Calculated properties

LuBeScHfO₆ [P2₁] by MPB, on r2SCAN with the gap of HSE06 => shortest wavelength at which a waveguide's dispersion is anomalous 547 nm
TaRhP [Pnma], (210) surface, ending in P over Ta by r2SCAN => tensile surface stress averaged over directions 2.7 N/m
ordered LiSr₀.₅Ca₀.₅Al₃N₄ [P4₂/m] by PBEsol ΔSCF, scaled to measurement => estimated energy of Ce³⁺'s lowest 4f-5d absorption 2.20 eV
I4/mmm Bi2O2Se(112) on P4/mmm K2PdCl4(201) by r2SCAN+rVV10 with HSE06 band edges => valence offset (film less substrate) 1.73 eV